* MoAg₂O₄ [Fd3̄m], temperature: 300: PET-MAD, anharmonic (SCPH), at 300 K, on a structure that the potential relaxed and DFT didn't MLIP-based SCPH volume V at room temperature 14.46 Å^3/atom, lattice vibrational entropy at room temperature (SCPH, ML force field) 212.1 J/(mol K); vs experimental value: volume = 14.45 Å³/atom (298 K, diffraction), standard entropy = 213 J/(mol K) (298.15 K)